Calculated properties

Crystal, Symmetry, expt., Method, Result
YbPuGe2O7, "C2, #5", -, r2SCAN+U, distance to the convex hull 32 meV/atom; DOS at the Fermi level 0.71 per eV per atom; unenhanced Sommerfeld coefficient γ 18.4 mJ/(mol K²); density 7.10 g/cm³; Fermi-level density of states g(EF) in the presence of SOC 0.72 per eV per atom
Ag2GaAl3, "P21/m, #11", -, DFT (r2SCAN), distance to the convex hull 96 meV/atom; cohesive energy 3.16 eV/atom; DOS at the Fermi level 0.26 per eV per atom; unenhanced Sommerfeld coefficient γ 3.66 mJ/(mol K²); density 5.62 g/cm³
Sc6RuCu, "I4/mmm, #139", -, DFT (r2SCAN), distance to the convex hull 70 meV/atom; cohesive energy 4.50 eV/atom; DOS at the Fermi level 0.79 per eV per atom; unenhanced Sommerfeld coefficient γ 14.80 mJ/(mol K²); density 4.30 g/cm³
Ba3Mn2S6, "I4/mmm, #139", -, r2SCAN+rVV10, distance to the convex hull 34 meV/atom; cohesive energy 4.69 eV/atom; DOS at the Fermi level 0.31 per eV per atom; unenhanced Sommerfeld coefficient γ 8.1 mJ/(mol K²); density 4.29 g/cm³
Rh3Zn3Ga, "Cmmm, #65", -, DFT (r2SCAN), distance to the convex hull 64 meV/atom; cohesive energy 3.87 eV/atom; DOS at the Fermi level 0.27 per eV per atom; unenhanced Sommerfeld coefficient γ 4.41 mJ/(mol K²); density 9.35 g/cm³
Ti3Ru4Al, Pmmm, -, DFT (r2SCAN), distance to the convex hull 15 meV/atom; cohesive energy 6.20 eV/atom; DOS at the Fermi level 0.29 per eV per atom; unenhanced Sommerfeld coefficient γ 5.52 mJ/(mol K²); density 8.45 g/cm³
fluorite-type lanthanum dihydride (LaH2), -, "Sommerfeld coefficient = 2.43 mJ/(mol K²) (down to 1.2 K, from the heat capacity), density = 5.14 g/cm³ (fcc)", DFT (r2SCAN), distance to the convex hull 0.0 meV/atom; cohesive energy 3.60 eV/atom; DOS at the Fermi level 0.30 per eV per atom; unenhanced Sommerfeld coefficient γ 2.16 mJ/(mol K²); density 5.15 g/cm³
UHTeI, "R3m, #160", -, r2SCAN+rVV10, distance to the convex hull 6 meV/atom; cohesive energy 3.99 eV/atom; DOS at the Fermi level 0.08 per eV per atom; unenhanced Sommerfeld coefficient γ 0.76 mJ/(mol K²); density 7.87 g/cm³; heat of formation with spin-orbit effects included -0.915 eV/atom
La2Ni4InAl, "P-3m1, #164", -, DFT (r2SCAN), distance to the convex hull 74 meV/atom; cohesive energy 4.47 eV/atom; DOS at the Fermi level 0.68 per eV per atom; unenhanced Sommerfeld coefficient γ 12.80 mJ/(mol K²); density 7.02 g/cm³
Y3MgC3, "Pmma, #51", -, r2SCAN+rVV10, distance to the convex hull 0.0 meV/atom; cohesive energy 5.84 eV/atom; DOS at the Fermi level 0.28 per eV per atom; unenhanced Sommerfeld coefficient γ 4.62 mJ/(mol K²); density 4.07 g/cm³
Y5Ir4Si10, "P4/mbm, #127", -, DFT (r2SCAN), distance to the convex hull 26 meV/atom; cohesive energy 5.99 eV/atom; DOS at the Fermi level 0.36 per eV per atom; unenhanced Sommerfeld coefficient γ 16.0 mJ/(mol K²); density 7.32 g/cm³; heat of formation with spin-orbit effects included -0.941 eV/atom
TiNi4Rh, "F-43m, #216", -, DFT (r2SCAN), distance to the convex hull 83 meV/atom; cohesive energy 5.08 eV/atom; DOS at the Fermi level 0.89 per eV per atom; unenhanced Sommerfeld coefficient γ 12.54 mJ/(mol K²); density 9.01 g/cm³
Eu2VO4, "I4/mmm, #139", -, DFT (r2SCAN), distance to the convex hull 0.0 meV/atom; cohesive energy 6.04 eV/atom; DOS at the Fermi level 1.00 per eV per atom; unenhanced Sommerfeld coefficient γ 16.45 mJ/(mol K²); density 7.75 g/cm³
Hf2Zr3Zn3, Immm, -, DFT (r2SCAN), distance to the convex hull 47 meV/atom; cohesive energy 4.47 eV/atom; DOS at the Fermi level 0.59 per eV per atom; unenhanced Sommerfeld coefficient γ 11.12 mJ/(mol K²); density 8.81 g/cm³; heat of formation with spin-orbit effects included -0.198 eV/atom
La6Sn2Te3Se, "C2/m, #12", -, r2SCAN+rVV10, distance to the convex hull 19 meV/atom; cohesive energy 5.19 eV/atom; DOS at the Fermi level 0.37 per eV per atom; unenhanced Sommerfeld coefficient γ 10.4 mJ/(mol K²); density 6.31 g/cm³; heat of formation with spin-orbit effects included -1.646 eV/atom
Sr2ZrRuO6, "Fm-3m, #225", -, DFT (r2SCAN), distance to the convex hull 10 meV/atom; cohesive energy 6.07 eV/atom; DOS at the Fermi level 0.24 per eV per atom; unenhanced Sommerfeld coefficient γ 5.7 mJ/(mol K²); density 5.88 g/cm³
LaYNi2B2N2, "P4mm, #99", -, DFT (r2SCAN), distance to the convex hull 44 meV/atom; cohesive energy 6.00 eV/atom; DOS at the Fermi level 0.41 per eV per atom; unenhanced Sommerfeld coefficient γ 7.84 mJ/(mol K²); density 6.70 g/cm³
Ca2Pd3As2, "C2/m, #12", -, DFT (r2SCAN), distance to the convex hull 81 meV/atom; cohesive energy 4.04 eV/atom; DOS at the Fermi level 0.44 per eV per atom; unenhanced Sommerfeld coefficient γ 7.21 mJ/(mol K²); density 6.79 g/cm³
CrRh4, I4/m, -, DFT (r2SCAN), distance to the convex hull 36 meV/atom; cohesive energy 5.14 eV/atom; DOS at the Fermi level 0.90 per eV per atom; unenhanced Sommerfeld coefficient γ 10.60 mJ/(mol K²); density 11.29 g/cm³
YPtZn3, "Cmcm, #63", -, DFT (r2SCAN), distance to the convex hull 51 meV/atom; cohesive energy 3.47 eV/atom; DOS at the Fermi level 0.51 per eV per atom; unenhanced Sommerfeld coefficient γ 6.00 mJ/(mol K²); density 8.88 g/cm³; heat of formation with spin-orbit effects included -0.621 eV/atom
BaLa2MgRu, P4/mmm, -, DFT (r2SCAN), distance to the convex hull 65 meV/atom; cohesive energy 3.74 eV/atom; DOS at the Fermi level 0.70 per eV per atom; unenhanced Sommerfeld coefficient γ 8.30 mJ/(mol K²); density 5.31 g/cm³
MoNi12Cu3, "P4/mmm, #123", -, DFT (r2SCAN), distance to the convex hull 44 meV/atom; cohesive energy 4.54 eV/atom; DOS at the Fermi level 0.79 per eV per atom; unenhanced Sommerfeld coefficient γ 29.8 mJ/(mol K²); density 9.41 g/cm³
LaMg2Ge2, P4/mmm, -, DFT (r2SCAN), distance to the convex hull 16 meV/atom; cohesive energy 3.65 eV/atom; DOS at the Fermi level 0.32 per eV per atom; unenhanced Sommerfeld coefficient γ 3.75 mJ/(mol K²); density 4.92 g/cm³
Mg4HfIn7, P-3m1, -, DFT (r2SCAN), distance to the convex hull 78 meV/atom; cohesive energy 2.59 eV/atom; DOS at the Fermi level 0.46 per eV per atom; unenhanced Sommerfeld coefficient γ 13.1 mJ/(mol K²); density 6.40 g/cm³; heat of formation with spin-orbit effects included -0.091 eV/atom
Co4PtGa5, "P4/mmm, #123", -, DFT (r2SCAN), distance to the convex hull 58 meV/atom; cohesive energy 4.12 eV/atom; DOS at the Fermi level 0.33 per eV per atom; unenhanced Sommerfeld coefficient γ 7.8 mJ/(mol K²); density 10.52 g/cm³; heat of formation with spin-orbit effects included -0.238 eV/atom
Co2FeRhSe6, R3, -, DFT (r2SCAN), distance to the convex hull 105 meV/atom; cohesive energy 3.78 eV/atom; DOS at the Fermi level 0.25 per eV per atom; unenhanced Sommerfeld coefficient γ 5.9 mJ/(mol K²); density 7.17 g/cm³
ZrMn2, "P63/mmc, #194", -, DFT (r2SCAN), distance to the convex hull 0.0 meV/atom; cohesive energy 4.22 eV/atom; DOS at the Fermi level 0.49 per eV per atom; unenhanced Sommerfeld coefficient γ 3.48 mJ/(mol K²); density 6.70 g/cm³
MgAu6Zn12, R-3, -, DFT (r2SCAN), distance to the convex hull 46 meV/atom; cohesive energy 2.29 eV/atom; DOS at the Fermi level 0.24 per eV per atom; unenhanced Sommerfeld coefficient γ 10.8 mJ/(mol K²); density 10.97 g/cm³; heat of formation with spin-orbit effects included -0.203 eV/atom
NaLi3Rh2O6, "C2/m, #12", -, DFT (r2SCAN), distance to the convex hull 16 meV/atom; cohesive energy 4.34 eV/atom; DOS at the Fermi level 0.30 per eV per atom; unenhanced Sommerfeld coefficient γ 8.4 mJ/(mol K²); density 5.03 g/cm³
NiZr2S4, "C2/m, #12", -, DFT (r2SCAN), distance to the convex hull 86 meV/atom; cohesive energy 5.46 eV/atom; DOS at the Fermi level 0.27 per eV per atom; unenhanced Sommerfeld coefficient γ 4.41 mJ/(mol K²); density 4.75 g/cm³
Mo5B2P, "I4/mcm, #140", -, DFT (r2SCAN), distance to the convex hull 0.0 meV/atom; cohesive energy 5.93 eV/atom; DOS at the Fermi level 0.61 per eV per atom; unenhanced Sommerfeld coefficient γ 11.44 mJ/(mol K²); density 8.94 g/cm³
NpC (neptunium monocarbide), "R-3m, #166", "NpC (NaCl type, Fm-3m): Sommerfeld coefficient = 42.2 mJ/(mol K²)", DFT (r2SCAN), distance to the convex hull 116 meV/atom; cohesive energy 6.18 eV/atom; DOS at the Fermi level 0.67 per eV per atom; unenhanced Sommerfeld coefficient γ 3.14 mJ/(mol K²); density 12.92 g/cm³; heat of formation with spin-orbit effects included -0.249 eV/atom